First-principles data

Within PET-OMat-S (machine-learned potential), Sc4Hf3Zr3Co4 (P-1) is found to have a mean atomic volume of 19.4 Å³/atom.
Within HSE06, M-type YTaO4 is found to have a mean atomic volume of 12.2 Å³/atom. Experimentally, YTaO4 (P2/c) has a volume of 12.22 Å³/atom (diffraction).
GdSn3 (No. 123) (-1.5% uniaxial strain along [110]) was studied in r2SCAN, where its mean atomic volume equals 25.9 Å³/atom. In experiments on unstrained GdSn3 (Pm-3m), the volume is 25.46 Å³/atom (diffraction).
ZrWSnS6 (No. 8) was studied in r2SCAN+D3(BJ), where its mean atomic volume equals 21.3 Å³/atom.
Cu3AlP2 (No. 122) was studied in r2SCAN+rVV10, where its mean atomic volume equals 14.2 Å³/atom.
Within r2SCAN, Hf2FeGa (No. 123) is found to have a mean atomic volume of 17.1 Å³/atom.
Sr2MnPt4Si3 (No. 115) was studied in r2SCAN, where its mean atomic volume equals 18.7 Å³/atom.
half-Heusler MnPtSn (No. 216) was studied in r2SCAN, where its mean atomic volume equals 19.9 Å³/atom. When it is measured, the volume is 20.47 Å³/atom (diffraction).